Simulation summary

tetragonal FeNiPt6 (P4/mmm) was studied in r²SCAN, where its maximum atomic magnetic moment μ_max equals 3.53 μB, its magnetisation μ0M equals 0.62 T, its spin polarization ratio at the Fermi energy (absolute value) equals 12 % and its energy gain of the FM state over the most stable alternative spin configuration equals 24 meV per magnetic atom. tetragonal K2CdFeO4 (I-4) was studied in r2SCAN+U, where its spacing between the uppermost valence band and the next one of like spin equals 0.00 eV. Electrons in the conduction band of rhombohedral strontium hafnium oxide (R-3c) was studied in r2SCAN + spin-orbit coupling, where its maximum power factor divided by relaxation time at 300 K with a Seebeck coefficient magnitude of at least 100 μV/K equals 7.4 ×10¹⁰ W/(m K² s) and its maximum power factor divided by relaxation time at 600 K with a Seebeck coefficient magnitude of at least 100 μV/K equals 30 ×10¹⁰ W/(m K² s). In the lab, RuSe2 (Pa-3) shows a formation enthalpy of -160 kJ/mol (at 298 K, from decomposition pressures). Within GAM, tetragonal ruthenium diselenide (P42/mnm) is found to have a heat of formation of 0.16 eV atom⁻¹. orthorhombic FrNiTiOF5 (Imma) was studied in r2SCAN+U, where its 2p orbital population per F atom (occupied states) equals 5.7 and its band center ε_2p − E_VBM of occupied F states equals -3.31 eV. tetragonal Ir2ZnB2 (I4/mmm) was studied in r2SCAN + spin-orbit coupling (remark: The undoped crystal's own electrons and holes change the coefficient by 10 μV/K or more up to 10²¹ per cm³ at 300 K, up to 10²¹ at 600 K and up to 10²¹ at 900 K, and the second set's often at heavier doping and lower temperature too. Those values hang on the overlap, and on giving electrons and holes the same relaxation time. r2SCAN can close a real gap. HSE06 gives these bands no gap), where its intrinsic carrier concentration ni at T = 300 K equals 4.5e+20 cm⁻³, its intrinsic carrier concentration ni at T = 600 K equals 5.9e+20 cm⁻³ and its intrinsic carrier concentration ni at T = 900 K equals 7.9e+20 cm⁻³. Within r²SCAN, Cu-site Ir in stannite CZGeSe (I-42m) (1 out of 8) is found to have a unit-cell parameter a of 5.603 angstrom, a c of 11.23 angstrom, a mean dopant–neighbour distance over the 4 closest atoms of 2.403 angstrom and an atomic volume change ΔΩ/Ω0 of 1.125 %. orthorhombic Tl2Ca2O5 (Cmc21) was studied in r²SCAN, where its mean Tl Bader volume equals 16.0 Å^3, its mean Ca Bader volume equals 11.9 Å^3 and its mean O Bader volume equals 14.3 Å^3. SiC (P63/mmc) was studied in r²SCAN, where its magnetic moment per atom equals 0.00 μ_B/atom. Within HSE06, orthorhombic La3CuO2S3 (100) (Pnma) (top layer S, then LaO, from the bulk band edges) is found to have a valence band maximum below the vacuum level of 5.19 eV. Within r²SCAN, triclinic KNiPaS4 (P-1) is found to have a me* (DOS) of 11 m_e, a conduction band effective density of states Nc at 300 K of 9.6e+20 cm⁻³, a splitting between the lowest CB and the next like-spin CB of 0.04 eV, a hole effective mass of 3.0 m_e, a valence-band density-of-states effective mass of 6.2 m_e and a 300 K effective density of valence-band states NV of 3.9e+20 cm⁻³. Within PBEsol+SOC, cubic LaOs2 (Fd-3m) (with the lattice vectors of UOs2) is found to have a DOS near EF (about ±0.2 eV) of 1.040 states/eV per atom. tetragonal Mg2ZnN2 (I4/mmm) was studied in r2SCANh, where its static k value equals 11.9. rhombohedral Sr2AsCl (R-3m) was studied in PET-OMat-S (machine-learned potential), where its cell volume per atom equals 32.0 A^3/atom. Within r2SCAN with HSE06 band edges, Dy on Sr's site in Sr6SnO8 (Fm-3m) (in the growth that favours it most) (remark: further charges may be stable) is found to have a charge-state +1 formation energy (EF at the VB maximum) of -2.43 eV and a charge-state -1 formation energy (EF at the VB maximum) of 5.56 eV. Within r²SCAN, anatase-type tin(IV) oxide (I41/amd) is found to have a max. Γ phonon freq. (computed cell) of 753.0 cm⁻¹. trigonal NaCuZnF6 (P-31c) was studied in r²SCAN, where its formation energy relative to the convex hull equals 0.0 meV atom⁻¹, its E_coh equals 3.61 eV atom⁻¹ and its density ρ equals 3.96 g/cm³. Within r²SCAN, rhombohedral BaAu3 (R-3m) is found to have a computed band-gap energy (incl. SOC) of 0.00 eV. Within r²SCAN, orthorhombic Li3Au5 (Cmmm) is found to have a product of resistivity and electron mean free path along the least favourable axis of 15.8 ×10⁻¹⁶ Ω m². Within r²SCAN, TiVCP (P63mc) is found to have an unscreened free-electron (Drude) plasma energy of 2.38 eV, an unscreened plasma energy (minimum over polarisation directions) of 2.30 eV, a first (lowest) plasmon energy of 21.74 eV, a solar energy absorption of an opaque layer of 45 %, a visible transmittance T_vis at a film thickness of 10 nm of 24 % and a width of the energy range where the principal components of Re ε differ in sign of 0.00 eV. Within r²SCAN, orthorhombic Ra2Zn4AsP3 (Amm2) (remark: doubtful: the gap is so narrow that the bands may be inverted) is found to have a directionally averaged hole effective mass (harmonic mean) of 0.279 m_e. When unstrained SiP (Cmc21) is measured, the band gap is 1.71 eV. trigonal silicon monophosphide (P-3m1) ((0001) in-plane biaxial strain of -1%) was studied in r2SCAN50, where its computed VBM–CBM gap equals 3.11 eV. rhombohedral Mg2GaAs (R-3m) was studied in r²SCAN, where its unsigned quadrupole coupling constant (QCC) of As equals 26.2 MHz and its highest nuclear quadrupole resonance frequency of arsenic equals 13.1 MHz. F-43m ZnSe(110) on I-42d CuGaSe2(110) was studied in HSE06 (remark: this method missed its lab check), where its band offset CBM(ZnSe) − CBM(CuGaSe2) equals 0.21 eV.